DFT results

## C1 Mo2 Si1 Th1 (Cmcm, orthorhombic)
r2SCAN, from the optical spectrum results
plasma frequency of the Drude term: 2.84 eV

## Rb1 Sm1 Te2 (R-3m, rhombohedral)
the Hubbard-I limit (on PBEsol, with multiplets scaled to measurement) results
f-ion oxidation state (Hubbard-I): 3
Hubbard-I charge-transfer energy Δ_CT (filled bands → f shell): 1.6 eV

## Hf1 Pt1 Si1 (F-43m, cubic), fixed HfNiSi cell
r2SCAN meta-GGA results
calculated bandgap: 1.88 eV

## La1 Sr1 Tl2 (Fm-3m, cubic)
linear response in PBEsol results
λ_ep: 0.79

## Li2AlCl5 (P21)
r2SCAN+rVV10 results
density ρ: 1.98 g/cc
decomposition energy ΔE_d (compound minus competing phases): 37 meV/atom
cohesive energy E_c: 3.66 eV per atom

## ordered InP0.75Sb0.25 (Amm2, orthorhombic), neutral In vacancy (V_{In}) (next to 3 P and 1 Sb), pure-element reservoirs, 32-atom supercell
PBEsol+D3 results
remark: doubtful: it includes the strain energy of another functional's geometry
defect formation enthalpy ΔH_f: 1.85 eV

## D022 VAl3 (I4/mmm)
DFT-LDA results
remark: doubtful
density of states N(E) averaged over approximately E_F ± 0.2 eV: 0.196 states/eV per atom

## Au2 La1 Sn1 (R-3m, rhombohedral), non-spin-polarized
r2SCAN meta-GGA results
density ρ: 11.19 g/cc
cohesive energy E_c: 4.28 eV per atom
electronic density of states at the Fermi level N(E_F): 0.38 per eV per atom

## Cl1 S2 Sb1 Sr1 (Pnma, orthorhombic)
r2SCAN meta-GGA results
E_form: -1.48 eV per atom

## BCT-zinc monoxide
r2SCAN meta-GGA results
net spin moment: 0.00 μB per atom
experiment: ZnO (P63mc): saturation moment per atom = 0.0045 μB (298 K, defect-induced, 480 nm sputtered oxygen-tuned film; thicker films diamagnetic, SQUID magnetometry)

## Fr2 Ge1 H6 (Fm-3m, cubic), gap: HSE06, wavelength: 589, thickness: 500
r2SCAN with independent particles and HSE06's gap, at 589 nm results
refractive index at 589 nm (for photon energies below the direct gap): 1.87
birefringence at 589 nm (if below the direct band gap): 0.000

## Cl6 F1 Fe1 Li4 (F-43m, cubic)
r2SCAN+U results
largest local moment: 4.09 μB
magnetisation μ_0M: 0.00 T
energy by which FM order is favored over the best competing order: -8 meV per magnetic atom

## Mg2HgZn2Se5 (I-4m2)
HSE06 hybrid DFT results
calculated direct gap E_g^dir: 1.92 eV

## Co1 La1 Si1 (P4/nmm, tetragonal)
r2SCAN meta-GGA results
density ρ: 6.18 g/cc
decomposition energy ΔE_d (compound minus competing phases): -69 meV/atom
cohesive energy E_c: 5.08 eV per atom
electronic density of states at the Fermi level N(E_F): 0.30 per eV per atom

## Pd2 Sb1 Sm3 Y2 (I-42m, tetragonal)
r2SCAN meta-GGA results
E_form: -0.82 eV per atom

## Ag3 Ni1 (P-6m2, hexagonal)
DFT (PBEsol) results
θ_D^el: 280.2 K
spin polarization P close to the Fermi level: -28.87 %

## As1 B1 O3 (P2_13, cubic)
r2SCAN meta-GGA results
density ρ: 1.98 g/cc
decomposition energy ΔE_d (compound minus competing phases): 13 meV/atom
cohesive energy E_c: 5.41 eV per atom

## ordered In0.75Ga0.25Te0.5Se0.5 (P3m1, trigonal), -1.5% uniaxial strain parallel to [1-100]
HSE03 results
calculated E_g (direct): 0.772 eV

## thallium(I) orthovanadate (Pmn2_1, orthorhombic)
r2SCAN meta-GGA results
density ρ: 7.68 g/cc
decomposition energy ΔE_d (compound minus competing phases): 11 meV/atom
cohesive energy E_c: 4.44 eV per atom

## thallium monochloride (Fm-3m, cubic)
TASK results
electron effective mass: 0.41 m0
experiment: TlCl (CsCl structure, Pm-3m): electron mass = 0.56 m_e (polaron mass, R point)

## Nb1 Si1 (Cmcm, orthorhombic)
DFT (PBEsol) results
density ρ: 6.64 g/cc
electronic density of states at the Fermi level N(E_F): 0.56 per eV per atom

## Ga1 N2 Y1 (P-4m2, tetragonal), -3% (001) biaxial strain, out-of-plane dimension fixed
DFT (PBEsol) results
directionally averaged hole effective mass (harmonic mean): 1.240 m0
E_strain: 26.82 meV/atom
mean in-plane stress (negative in compression): -10.10 GPa

## O3 Sb1 Tl1 (P-31c, trigonal)
r2SCAN+rVV10 results
E_form: -1.43 eV per atom

## β-lanthanum scandium borate (R32, rhombohedral)
Boltzmann equation in r2SCAN results
directionally averaged lattice thermal conductivity κ_L at 300 K from the r2SCAN phonon BTE: 2.72 W/(m·K)
experiment: LaSc3(BO3)4 (phase not stated): thermal conductivity = 3.52 W/(m K) (undoped host)

## Ti2AlC MAX phase (P63/mmc), +1.5% biaxial strain in the (0001) plane
CHGNet 0.3.0 (machine-learned potential) results
E_strain: 3.774 meV/atom
mean in-plane stress (negative in compression): 2.671 GPa

## Ce1 P2 Tc2 (I4/mmm, tetragonal)
DFT (PBE) results
largest local moment: 0.51 μB
magnetisation μ_0M: 0.00 T
spin polarization ratio at the Fermi energy (absolute value): 0.0 %
energy by which FM order is favored over the best competing order: -3 meV per magnetic atom

## Co5 H1 Pt4 (I-4m2, tetragonal)
r2SCAN meta-GGA results
atomic volume: 12.1 A^3/atom

## Ag3 Li1 (P6_3/mmc, hexagonal), ε_biaxial = +3%, strain plane (0001)
revPBE+D3(BJ) results
density of states N(E) averaged over approximately E_F ± 0.4 eV: 0.287 states/eV per atom

## LiYS2 (R-3m)
GW (G0W0 from PBE) results
calculated E_g (direct): 4.233 eV

## PtSbI (F-43m)
r2SCAN+rVV10 results
density ρ: 7.94 g/cc
decomposition energy ΔE_d (compound minus competing phases): 35 meV/atom
cohesive energy E_c: 3.80 eV per atom

## Cd2 O6 Te1 Zn1 (R3, rhombohedral)
G0W0 from r2SCAN (with r2SCAN's spin-orbit coupling added) results
calculated G0W0+SOC direct band gap: 2.94 eV
calculated minimum direct gap minus fundamental gap from G0W0 with spin-orbit coupling: 0.05 eV

## ordered Ba0.5Sr0.5Al2 (F-43m, cubic)
DFT (PBE) results
atomic volume: 24.7 A^3/atom